Computed values

We ran HSE on AlCrS3 (space group Pnma) and found that its calculated band gap is 2.97 eV. We ran LDA on Mg₂NaSi₄As₇ (space group No. 4) and found that its calculated band gap is 1.20 eV. We ran GGA-PBEsol on Al₂VTi₃N₂ (space group No. 156) and found that its calculated band gap is 0.00 eV. When RaCaMgP2 (space group Cmc21) is calculated with HSE, the calculated band gap is 1.39 eV. We ran mTASK on RhV (space group No. 123) and found that its calculated band gap is 0.00 eV. When Ga₃Zn₉W₂ (space group No. 164) is calculated with r²SCAN, the calculated band gap is 0.00 eV. We ran GGA-PBEsol on Mn3Cu (space group Pm-3m) and found that its calculated band gap is 0.00 eV. As measured, NbScO4 (monoclinic wolframite-type, P2/c) has a band gap of 4.8 eV (powder, UV-vis diffuse reflectance). We ran r²SCAN on NbScO₄ (space group No. 115) and found that its calculated band gap is 2.26 eV. We ran HSE on HfIn₂Cl₂Br₄ (space group No. 12) and found that its calculated band gap is 3.69 eV. We ran GGA-PBEsol on LaS2 (space group C2/m) and found that its calculated band gap is 1.79 eV. When ordered ZnSe₀.₂₅Te₀.₅S₀.₂₅ (space group No. 8) (-0.8% uniaxial strain parallel to [001]) is calculated with HSE, the calculated band gap is 1.87 eV. We ran PBEsol+DMFT on CoTa₅ (space group No. 123) and found that its calculated band gap is 0.00 eV. When Zn₂CaP₂ (space group No. 164) (at the r2SCAN geometry) is calculated with HSE, the calculated band gap is 1.53 eV. We ran r²SCAN on RuCo₄Zr₅ (space group No. 123) and found that its calculated band gap is 0.00 eV. When ZnCd₂S₂Te (space group No. 156) (+1.5% uniaxial strain parallel to [11̄00]) is calculated with r²SCAN (remark: doubtful: the gap is so narrow that the bands may be crossed or inverted), the calculated band gap is 0.04 eV. We ran GGA-PBEsol on AlCdSiN₃ (space group No. 4) and found that its calculated band gap is 2.07 eV. We ran r²SCAN on L10 AgPd and found that its calculated band gap is 0.00 eV. We ran HSE on HgAgCl₄ (space group No. 14) and found that its calculated band gap is 0.00 eV. We ran HSE on MoNb₂S₆ (space group No. 12) and found that its calculated band gap is 0.00 eV. Experimentally, In3As2P (alloy, F-43m) has a band gap of 0.7 eV (0 K, transmission edge and photoluminescence). We ran r2SCAN+rVV10 on In₃As₂P (space group No. 156) and found that its calculated band gap is 0.37 eV. When Ni₇Co₅ (space group No. 65) is calculated with HSE, the calculated band gap is 0.00 eV. We ran rev-vdW-DF2 on C₄Cl₄S₃ (space group No. 2) and found that its calculated band gap is 1.88 eV. We ran HSE on Cs3OsF7 (space group P4/mbm) and found that its calculated band gap is 2.25 eV. In the lab, LaCuOSe (P4/nmm) shows a band gap of 2.8 eV (ZrCuSiAs type). When LaCuOSe (space group P4/nmm) (on the r2SCAN structure) is calculated with CAM-B3LYP, the calculated band gap is 5.53 eV. When InPd₃Pt₄ (space group No. 139) (at the lattice parameters of Pt₄Pd₃Al) is calculated with GGA-PBEsol, the calculated band gap is 0.00 eV. When SrBi2O4 (space group R-3m) is calculated with LDA, the calculated band gap is 2.25 eV. We ran r²SCAN on CeCm₃N₄ (space group No. 65) and found that its calculated band gap is 0.00 eV. When ScYSe₂ (space group No. 160) is calculated with HSE, the calculated band gap is 0.00 eV. When Al₇Sr₆O₁₆F (space group No. 122) is calculated with r²SCAN, the calculated band gap is 4.17 eV. We ran HSE on IrBa₅Br₅ (space group No. 12) and found that its calculated band gap is 0.52 eV. When CaNb2O4 (space group Pmma) is calculated with HSE, the calculated band gap is 1.96 eV. When Y2CdS4 (space group I-4m2) is calculated with HSE, the calculated band gap is 1.61 eV.